Calculated properties

crystal  space group  case  functional  remark  result  expt.
TiRuIrGa  F-43m  holes  r2SCAN + spin-orbit coupling  The undoped crystal's own electrons and holes change the coefficient by 10 μV/K or more up to 10¹⁹ per cm³ at 300 K, up to 10²⁰ at 600 K and up to 10²⁰ at 900 K, and the second set's often at heavier doping and lower temperature too. Those values hang on the gap, and on giving electrons and holes the same relaxation time. HSE06 gives these bands a gap of 0.52 eV  maximum PF/τ at room temperature 5.2 ×10¹⁰ W/(m K² s); maximum PF/τ at 600 K 15 ×10¹⁰ W/(m K² s); maximum PF/τ at 900 K 25 ×10¹⁰ W/(m K² s)  -
Cl6 K1 Sr2 Tl1  R3  -  r2SCAN + spin-orbit coupling  -  hole-band spin splitting 0.00 meV; CB spin splitting 32 meV; SOC-induced spin-splitting parameter α (conduction band) 0.24 eV Å  -
Al4 Pt1 Ru3  Pmmm  (011) surface plane  r²SCAN  -  surface energy per unit area 2.67 J/m^2  -
MnP-type NiSi  -  -  rev-vdW-DF2  -  bulk modulus B 169 GPa  bulk modulus 165 GPa (powder, 300 K, synchrotron X-ray diffraction in a diamond anvil cell)
β-Si₃N₄  -  pair made of a Ti-on-Si substitution and Si on the N site  PBE0  -  binding energy Eb ((Si_N–Ti_Si)•• from Si_N•• + Ti_Si×, > 0 is attractive) 1.90 eV; binding energy Eb ((Si_N–Ti_Si)• from Si_N• + Ti_Si×, > 0 is attractive) 0.38 eV; binding energy Eb ((Si_N–Ti_Si)× from Si_N• + Ti_Si′, > 0 is attractive) 1.36 eV; binding energy Eb ((Si_N–Ti_Si)′′ from Si_N′ + Ti_Si′, > 0 is attractive) -0.22 eV  -
Ag1 Hg1 Lu2  Fm3̄m  gap: HSE06, wavelength: 365, period: 100, width: 30, height: 150  Meep, on PBEsol  -  WGP extinction ratio at 365 nm 22.7 dB; transmission of the wire grid at 365 nm 65 %  -
B20 PtAl  P2₁3  -  r²SCAN  -  unscreened plasma energy ħω_pl 2.9 eV; rms Fermi velocity √⟨v_F²⟩ 0.60 ×10⁶ m/s; ω_log 15 meV; Allen–Dynes root-mean-square phonon frequency ω2 21 meV; EPC constant λ × second moment of the phonon energy ⟨ω²⟩ 68 meV²; median phonon energy weighted by α²F(ω)/ω 13 meV  -
Ag1 Ge1 In1 S3  Cmcm  -  r²SCAN  -  minimum Ag–S interatomic distance 2.42 Å; minimum Ge–S interatomic distance 2.45 Å; minimum In–S interatomic distance 2.59 Å  -
In4Se3S2  C2/m  at 300 K  r2SCAN+rVV10  -  frequency ω at which the normalized cumulative κL reaches 50% 37 cm^-1; frequency ω at which the normalized cumulative κL reaches 90% 105 cm^-1  -
Ag3 Ca2 O6 Ta1  C2/m  -  r²SCAN  -  average volume per atom 15.3 Å3/atom  -
Ba1 C2 Ca1 O6  P321  300 K  r²SCAN  -  cubic anharmonic force as a percentage of the harmonic force at classical thermal displacements 13  -
Ag1 H2 P1 Se2  C2/m  -  r2SCAN+rVV10 shifted to the HSE06 gap  -  refractive index at 589 nm at 55° to the c axis 2.44; RI at 589 nm (along b) 2.46; refractive index at 589 nm in a direction 31° from the a axis 2.86  -
Ga4 In1 Sn2  C2/c  -  r²SCAN  -  principal EFG component Vzz at the In site -20.5 ×10²¹ V/m²; EFG asymmetry parameter η at the In site 0.35; magnitude of CQ(In) 383 MHz; highest In NQR frequency 63.2 MHz; principal EFG component Vzz at the Sn site 14.0 ×10²¹ V/m²; EFG asymmetry parameter η at the Sn site 0.81  -
GeO2  P42/mnm  F migration by the interstitial mechanism, rutile, charge -1  HSE  -  migration barrier along [0 0 1] 0.07 eV  -
Ba3 Ni1 O9 Ru1 Sb1  P3̄m1  -  HSE  -  calculated band gap 2.58 eV  -
Ba1 H2  Pnma  -  r²SCAN  -  average volume per atom 18.5 Å3/atom  volume 18.54 Å³/atom (diffraction)
B1 Mg1  R3̄m  -  r²SCAN  -  DOS at EF 0.22 per eV per atom  -
2H-CuScO₂  -  Co-on-Sc substitution  HSE  -  (0/1-) defect level above the top of the valence band 0.41 eV; (0/1-) defect level below the bottom of the conduction band 3.26 eV  -
Zr2V2CN3  Cmmm  -  HSE  -  calculated band gap 0.00 eV  -
CaRuAsF  P4/nmm  -  r²SCAN  -  Bader partial charge averaged over Ca sites 1.60 e; Bader partial charge averaged over Ru sites -0.24 e; Bader partial charge averaged over As sites -0.49 e; Bader partial charge averaged over F sites -0.87 e  -
Ba1 Ca1 Pb1  Pnma  hole carriers  r2SCAN + spin-orbit coupling  The undoped crystal's own electrons and holes change the coefficient by 10 μV/K or more up to 10¹⁹ per cm³ at 600 K and up to 10²⁰ at 900 K, and the second set's often at heavier doping and lower temperature too. Those values, of which some even have their sign reversed, hang on the gap, and on giving electrons and holes the same relaxation time. r2SCAN usually makes a gap too narrow  Seebeck coefficient (1e+18 cm⁻³ doping, 300 K) 541 μV K⁻¹; Seebeck coefficient (1e+19 cm⁻³ doping, 300 K) 351 μV K⁻¹; Seebeck coefficient (1e+20 cm⁻³ doping, 300 K) 160 μV K⁻¹; Seebeck coefficient (1e+21 cm⁻³ doping, 300 K) 33 μV K⁻¹  -
Co1 N1 Zn3  P4/mmm  uniaxial [001] strain of +2%  r²SCAN  -  average volume per atom 12.5 Å3/atom  -
delafossite YCuO₂  R3̄m  -  r²SCAN  -  principal EFG component Vzz at the O site 4.63 ×10²¹ V/m²; EFG asymmetry parameter η at the O site 0.00; magnitude of CQ(O) 2.87 MHz; highest O NQR frequency 0.861 MHz  -
Ba1 Cu2 P2 Sr1  P3̄m1  -  r²SCAN  -  principal EFG component Vzz at the Ba site -11.1 ×10²¹ V/m²; EFG asymmetry parameter η at the Ba site 0.00; magnitude of CQ(Ba) 63.2 MHz; highest Ba NQR frequency 31.6 MHz; principal EFG component Vzz at the Sr site -2.56 ×10²¹ V/m²; EFG asymmetry parameter η at the Sr site 0.00  -